C8H8DyNO9 in P-1
functional: r2SCAN+rVV10
stiffness matrix element C11: 43.1 GPa
stiffness matrix element C12: 14.9 GPa
stiffness matrix element C13: 21.5 GPa
stiffness matrix element C22: 62.2 GPa
stiffness matrix element C23: 37.3 GPa
stiffness matrix element C33: 85.8 GPa

Y4Zn2Al in R-3m
functional: GGA-PBEsol
calculated energy gap: 0.00 eV

ErPt2 in Fd-3m
functional: r²SCAN
heat of formation: -1.21 eV per atom
experiment: formation enthalpy -323.3 kJ/mol (powder, direct synthesis calorimetry)

Tl3La2TbS6 in C2/m
functional: r2SCAN+rVV10
remark: 4f levels left out
energy above the convex hull: 13 meV per atom
mass per unit volume: 6.17 g/cm^3
DFT+SOC formation energy: -1.697 eV per atom

ordered Hf0.25Ti0.75O2 in P-1, neutral Va_Ti, 2i site at (0.23, 0.79, 0.52), Ti-rich conditions
functional: r²SCAN
defect formation enthalpy ΔHf: 13.10 eV

Cu5InF8 in C2/m
functional: LDA
remark: doubtful: it includes the strain energy of another functional's geometry
heat of formation: -1.40 eV per atom

Ba2CaTe3 in P-3m1, at 300 K
functional: r2SCAN+rVV10
a-axis κph within one 100 nm crystallite: 2.7 W/m·K
single-grain lattice thermal conductivity κl (b axis, 100 nm grain): 2.7 W/m·K
κL along c in a single 100 nm grain: 3.0 W/m·K

Mg2FeRh4Ge in P4/mmm
functional: HSE06
calculated energy gap: 0.00 eV

MgInBr3 (010) surface in Pnma, t_film = 3.9 Å
functional: r2SCAN+rVV10
surface electron affinity χ: 2.56 eV

C4H12N14O2 in P21/c
functional: r2SCAN+rVV10 shifted to the HSE06 gap
long-wavelength limit of the optical refractive index n∞: 1.75
high-frequency dielectric constant: 3.07
refractive index at 589 nm: 1.79
Δn(λ → ∞): 0.333
589 nm birefringence: 0.357
Abbe number (νd): 24

Nb6TaZn in I4/mmm
functional: GGA-PBEsol
lowest zone-centre optic mode frequency (negative when imaginary): 81.83 cm-1

Sr2CaZn2Ge2 in R-3m
functional: r2SCAN+rVV10
ħω_p (intraband, unscreened): 1.73 eV
lowest unscreened intraband plasma energy over electric-field directions: 1.44 eV
lowest-energy plasmon: 11.30 eV
solar absorptivity of the opaque material: 54 %
daylight transmission at 10 nm thickness: 23 %
spectral extent of optical hyperbolicity: 0.00 eV

YScAu4 in P4/mmm
functional: PBEsol with spin–orbit coupling
electrical resistivity along the a axis at 300 K: 12 uOhm cm
ρ (I ∥ c) at 300 K: 15 uOhm cm

CaYAuTe3 in P21/m, (10-1) surface, ending in Ca over Te, from the bulk band edges
functional: r2SCAN+rVV10
surface IP: 3.87 eV

YNi2RhGa4 in R-3m
functional: r²SCAN
real part of the dielectric function at 633 nm: -1.6
ε2 at 633 nm: 15

WTe2(001) on CdAs2(100)
functional: r2SCAN+rVV10
shortest nearest-neighbor distance across the interface: 3.01 angstrom
interface dipole (ID): -0.06 eV